Crystal  Symmetry  Case  Theory  Remark  Result  measured
hexagonal GeSb2Te4  R-3m, rhombohedral  -  r²SCAN+rVV10  -  mean linear expansion coefficient α at 100 K 18.8 ppm/K; mean linear expansion coefficient α at 200 K 20.0 ppm/K; mean linear expansion coefficient α at 300 K 21.0 ppm/K; mean linear expansion coefficient α at 400 K 21.0 ppm/K; mean linear expansion coefficient α at 500 K 21.0 ppm/K; mean linear expansion coefficient α at 700 K 21.0 ppm/K  GeSb2Te4 (alloy, 21-layer polytype, R-3m): linear thermal expansion coefficient = 16.7 10⁻⁶/K (295 K, synchrotron powder X-ray diffraction)
β-Al1.25Ga0.75O3/β-Al1.5Ga0.5O3 on β-Al1.25Ga0.75O3(001)  -  -  a dielectric-dependent hybrid + SOC  this method failed a lab check: barrier for holes  valence band step from β-Al1.5Ga0.5O3 to β-Al1.25Ga0.75O3 0.087 eV  -
CuAu I  -  +1.6% uniaxial strain along [110], other dimensions held  TPSS  doubtful  average vF 9.501 10⁵ m/s  -
HfI4  C2/c, monoclinic  Vac_I defect, site 8f at 0.05 0.37 0.12  r²SCAN+rVV10 with HSE06 band edges  -  number of unpaired electrons (q = +1) 0.00; number of unpaired electrons (q = 0) 1  -
NbInO4  Pnc2, orthorhombic  -  HSE  -  computed band gap 4.9 eV  -
TaNi2Ga on ZnTe(001)  -  -  r²SCAN  -  energy per unit interface area 0.99 J/m2  -
Ga5N3As2  R3m, rhombohedral  at 5 GPa  GGA-PBEsol  -  lowest zone-center optical phonon frequency (negative if imaginary) 34.47 cm^-1  -
C15H8ClFO2  P-1, triclinic  -  r²SCAN+rVV10  -  principal component of the electric field gradient at the chlorine site 35.0 ×10²¹ V/m²; EFG asymmetry (Cl) 0.13; magnitude of CQ(Cl) 69.2 MHz; highest pure quadrupole resonance frequency of chlorine 34.7 MHz; principal component of the electric field gradient at the fluorine site 27.6 ×10²¹ V/m²; EFG asymmetry (F) 0.18  -
In3AgSb2Te2  P-4m2, tetragonal  p-type transport  r²SCAN + SOC  The undoped crystal's own electrons and holes change the coefficient by 10 μV/K or more up to 10¹⁹ per cm³ at 300 K, up to 10¹⁹ at 600 K and up to 10²⁰ at 900 K, and the second set's often at heavier doping and lower temperature too. Those values, of which some even have their sign reversed, hang on the gap, and on giving electrons and holes the same relaxation time. r2SCAN usually makes a gap too narrow. HSE06 gives these bands a gap of 0.27 eV  highest power factor normalised by the relaxation time at 300 K 4.3 ×10¹⁰ W/(m K² s); highest power factor normalised by the relaxation time at 600 K 12 ×10¹⁰ W/(m K² s)  -
CsErVBr6  P312  -  HSE  4f moments left out  highest V on-site moment magnitude within atom-centered spheres 2.60 Bohr magnetons  -
CaSi/Si (001), with H segregation  -  -  r²SCAN with HSE06 band edges  this method failed its lab check  n-type Schottky barrier height 0.60 eV; p-type Schottky barrier height 0.52 eV  -
Ag2SiSe3  P21/c  -1.2% uniaxial strain along [010]  r²SCAN50  -  computed band gap 4.3 eV  -
Ga2SrP2  P2_1/c, monoclinic  -  r²SCAN  -  atomic volume 23 Å3/atom  -
Rh2RuCo  P4/mmm, tetragonal  -  r²SCAN  -  m(Co) 2.20 Bohr magnetons; m(Ru) -0.19 Bohr magnetons; m(Rh) 0.35 Bohr magnetons  -
cubic GaSb (100)/chalcopyrite CuAlTe2 (001) interface, coincidence cell 2  -  -  r²SCAN+rVV10  -  shortest interatomic distance across the interface 2.51 angstrom  -
brownmillerite Al2Ca2O5  -  -  r²SCAN  -  static k value 12  -